Simulation summary

| Crystal | Symmetry | Theory | Volume per atom [A^3/atom] | measured |
|---|---|---|---|---|
| TaInTl2S4 | I-42m | r2SCAN+rVV10 | 27.6 | - |
| tetragonal cesium superoxide | - | revPBE | 25.7 | volume 24.55 Å³/atom (diffraction) |